First-principles data

compound  space group  experimental value  functional  computed minimum direct energy gap [eV]  computed E_gap with SO coupling [eV]
CuIn5Te8  C2  CuIn5Te8 (alloy, I-42m): band gap 0.94 eV (UV-vis absorption)  HSE06  0.97  0.78